Simulation summary

Formula & Space group & Case & Functional & Result & experiment \\
\hline
Sr3Al2O6 & I4/mmm & - & HSE06+BSE & E$_{B}$ of the lowest-lying direct exciton 0.803 eV; 589 nm refractive index with excitonic contributions included 1.876 & Sr3Al2O6 (Pa-3): refractive index 1.728 (powder, at 589 nm, grain immersion) \\
M'-YTaO4 & P2/c & +4.5% shear strain between [010] and [100] & HSE06+BSE & E$_{B}$ of the lowest-lying direct exciton 1.069 eV; lowest bright exciton energy 5.500 eV; 589 nm refractive index with excitonic contributions included 2.183 & - \\
MgC4O4 & I41/amd & - & HSE06+BSE & E$_{B}$ of the lowest-lying direct exciton 2.377 eV; lowest bright exciton energy 4.332 eV; 589 nm refractive index with excitonic contributions included 1.891 & - \\
monoclinic NaP$_{3}$O$_{8}$ & C2/m & -1% strain applied along the [001] axis & G0W0+BSE & E$_{B}$ of the lowest-lying direct exciton 1.496 eV; 589 nm refractive index with excitonic contributions included 1.599 & - \\
tetragonal zirconium orthogermanate & I4$_{1}$/a & ε$_{biax}$ = -0.75% in the (001) plane & HSE06+BSE & E$_{B}$ of the lowest-lying direct exciton 0.534 eV; lowest bright exciton energy 5.542 eV; 589 nm refractive index with excitonic contributions included 2.182 & - \\
monoclinic H$_{4}$MnO$_{2}$F$_{2}$ & C2/m & in the unit cell of H$_{4}$CuO$_{2}$F$_{2}$ & HSE06+BSE & E$_{B}$ of the lowest-lying direct exciton 1.196 eV; reflectance R at λ = 589 nm 4.378 %; n at 589 nm 1.529 & - \\
cubic selenium(VI) fluoride & Im$\bar{3}$m & at a pressure of 6 GPa & G0W0+BSE & E$_{B}$ of the lowest-lying direct exciton 3.669 eV; lowest bright exciton energy 8.373 eV; 589 nm refractive index with excitonic contributions included 1.407 & - \\
Hf2ZrVO8 & P-42m & - & HSE06+BSE & E$_{B}$ of the lowest-lying direct exciton 2.474 eV & - \\
rhombohedral NaNCO & R3m & - & HSE06+BSE & E$_{B}$ of the lowest-lying direct exciton 2.233 eV; lowest bright exciton energy 4.052 eV; 589 nm refractive index with excitonic contributions included 1.606 & refractive index 1.389 (F5_1 type, at 589 nm, in the basal plane) \\
tetragonal TeO$_{2}$H$_{2}$ & P4/mmm & in the unit cell of TeO$_{2}$F$_{2}$ & HSE06+BSE & E$_{B}$ of the lowest-lying direct exciton 0.916 eV; lowest bright exciton energy 2.465 eV & - \\
rhombohedral MgRbP$_{3}$O$_{6}$ & R3 & - & HSE06+BSE & E$_{B}$ of the lowest-lying direct exciton 0.970 eV; lowest bright exciton energy 4.498 eV; 589 nm refractive index with excitonic contributions included 1.864 & - \\